First-principles data

erbium oxyselenide (Er2O2Se) in P-3m1, no. 164, at 600 K by r2SCAN => lattice component of thermal conductivity (κ_l) 7.1 W/m·K, κ_lat without phonon-isotope scattering 7.2 W/m·K, lattice thermal conductivity including grain-boundary scattering (100 nm grains) 5.3 W/m·K, lattice thermal diffusivity 3.0 mm²/s, isochoric volumetric heat capacity 2.39 MJ/(m³ K), heat-capacity-weighted anharmonic linewidth (% of frequency) 2.4
LiNbO3-type magnesium titanate in R3c, no. 161, at 600 K by r2SCAN => lattice component of thermal conductivity (κ_l) 6.1 W/m·K, κ_lat without phonon-isotope scattering 6.1 W/m·K, lattice thermal conductivity including grain-boundary scattering (100 nm grains) 5.0 W/m·K, lattice thermal diffusivity 1.6 mm²/s, isochoric volumetric heat capacity 3.73 MJ/(m³ K), heat-capacity-weighted anharmonic linewidth (% of frequency) 3.2
AlSiAsSe in P3m1, at 300 K by r2SCAN+rVV10 => κ_lat (a axis) 43 W/m·K, lattice thermal conductivity along [010] 43 W/m·K, lattice thermal conductivity along [001] 2.4 W/m·K
SrAg2SnSeS3 in P1, no. 1, at 300 K by r2SCAN+rVV10 => lattice component of thermal conductivity (κ_l) 0.55 W/m·K, κ_lat without phonon-isotope scattering 0.55 W/m·K, lattice thermal conductivity including grain-boundary scattering (100 nm grains) 0.49 W/m·K, lattice thermal diffusivity 0.34 mm²/s, isochoric volumetric heat capacity 1.62 MJ/(m³ K), heat-capacity-weighted anharmonic linewidth (% of frequency) 7.7
LiHgPO4 in P-42_1m, no. 113, at 300 K by r2SCAN+rVV10 => lattice component of thermal conductivity (κ_l) 4.4 W/m·K, κ_lat without phonon-isotope scattering 4.4 W/m·K, lattice thermal conductivity including grain-boundary scattering (100 nm grains) 3.2 W/m·K, lattice thermal diffusivity 1.9 mm²/s, isochoric volumetric heat capacity 2.36 MJ/(m³ K), heat-capacity-weighted anharmonic linewidth (% of frequency) 2.4
Ca4Sn3GeN8 in R-3m, no. 166, at 300 K by r2SCAN => κ_lat (a axis) 3.9 W/m·K, lattice thermal conductivity along [010] 3.9 W/m·K, lattice thermal conductivity along [001] 3.4 W/m·K
BaGaGeH in P3m1, no. 156, at 600 K by r2SCAN => lattice component of thermal conductivity (κ_l) 3.4 W/m·K, κ_lat without phonon-isotope scattering 3.4 W/m·K, lattice thermal conductivity including grain-boundary scattering (100 nm grains) 2.8 W/m·K, lattice thermal diffusivity 1.9 mm²/s, isochoric volumetric heat capacity 1.75 MJ/(m³ K)
strontium phosphide (Sr3P2) in I-42d, no. 122, at 600 K by r2SCAN+rVV10 => lattice component of thermal conductivity (κ_l) 0.81 W/m·K, κ_lat without phonon-isotope scattering 0.81 W/m·K, lattice thermal conductivity including grain-boundary scattering (100 nm grains) 0.71 W/m·K, lattice thermal diffusivity 0.60 mm²/s, isochoric volumetric heat capacity 1.36 MJ/(m³ K), heat-capacity-weighted anharmonic linewidth (% of frequency) 5.9
rhombohedral bismuth(III) selenide, at 300 K by r2SCAN+rVV10 => κ_lat (a axis) 2.7 W/m·K, lattice thermal conductivity along [010] 2.7 W/m·K, lattice thermal conductivity along [001] 0.83 W/m·K; vs measured: thermal conductivity = 1.63 W/(m K) (roughly, in the basal plane, the lattice's part, at room temperature, on a bulk sample), thermal conductivity = 2.4 W/(m K) (298 K)
Ho2O2(CN2) in P-3m1, no. 164, at 600 K by r2SCAN => κ_lat (a axis) 4.7 W/m·K, lattice thermal conductivity along [010] 4.7 W/m·K, lattice thermal conductivity along [001] 3.1 W/m·K
LiGeTaO5 in P2_1/c, no. 14, at 600 K by r2SCAN => lattice component of thermal conductivity (κ_l) 3.3 W/m·K, κ_lat without phonon-isotope scattering 3.3 W/m·K, lattice thermal conductivity including grain-boundary scattering (100 nm grains) 2.8 W/m·K, lattice thermal diffusivity 1.1 mm²/s, isochoric volumetric heat capacity 3.00 MJ/(m³ K), heat-capacity-weighted anharmonic linewidth (% of frequency) 7.6